Computed values

When PaUCo2 [P2221] is calculated with r²SCAN, the mass density is 15.22 g cm⁻³, the energy relative to competing phases is 11 meV per atom, the E_coh is 5.48 eV atom⁻¹ and the density of states at the Fermi energy is 1.01 per eV per atom. When LiMn2CuP2 [P4222] is calculated with r²SCAN, the maximum altermagnetic splitting ΔE_max is 0.46 eV, the average altermagnetic spin splitting is 0.119 eV and the E(lowest non-altermagnetic order) − E(lowest altermagnetic order) is 25.0 meV per magnetic atom. When Y2Bi [I4/mmm] (treated as non-magnetic) is calculated with r²SCAN, the mass density is 7.27 g cm⁻³, the E_coh is 4.23 eV atom⁻¹ and the density of states at the Fermi energy is 1.26 per eV per atom. We ran r²SCAN on HgGaF4 [P21/c] and found that its mass density is 6.24 g cm⁻³, its energy relative to competing phases is 18 meV per atom and its E_coh is 3.51 eV atom⁻¹. We ran HSE06@PBE on BeZnS2 [R3m] (uniaxial strain ∥ [0001]: +1.5%) and found that its calculated smallest valence-to-conduction band gap at the same k-point is 4.394 eV. We ran HSE on Ba4Bi2Te [I4/mmm] and found that its calculated min. direct gap is 0.34 eV. We ran HSE06 with spin-orbit coupling on NaPd2S3 [P63mc] and found that its calculated bandgap is 1.72 eV. We ran r²SCAN+rVV10 on KMnS2 [C2/c] and found that its mass density is 2.56 g cm⁻³, its energy relative to competing phases is 53 meV per atom and its E_coh is 3.76 eV atom⁻¹. When perovskite KMgF3 [Pm-3m] is calculated with GGA-PBE, the volume is 13.6 Å3/atom. In the lab, it shows a volume of 12.67 Å³/atom (diffraction). When ordered NbI2.5Cl0.5 [P-1] is calculated with r²SCAN+rVV10, the calculated bandgap is 0.56 eV. We ran HSEsol on Cd2Zn3S4Se [R3m] and found that its calculated bandgap is 2.21 eV. We ran GGA-PBE on Si2N2O [Cmc21] (+1% biaxial strain in the (001) plane) and found that its CBM effective mass is 0.45 m₀. When LaCu2 [P6/mmm] (at 2.5 GPa) is calculated with r²SCAN, the resistivity ρ at 300 K is 19.1 micro-ohm cm. We ran r²SCAN on Sr2NiH6 [I4/mmm] and found that its maximum on-site magnetic moment is 1.03 μ_B, its saturation magnetic polarisation Js is 0.00 T and its energy gain of the FM state over the most stable alternative spin configuration is -163.7 meV per magnetic atom. We ran GGA-PBEsol on MgRh2Tl [Fm-3m] and found that its ω_log is 13.1 meV and its twice the first moment of the Eliashberg function α²F(ω) is 28 meV². We ran r²SCAN on Sr2BN2Br [R-3m] and found that its mass density is 3.74 g cm⁻³, its energy relative to competing phases is -43 meV per atom and its E_coh is 5.06 eV atom⁻¹. As measured, Sr2BN2Br (trigonal) has a density of 3.77 g/cm³ (X-ray density).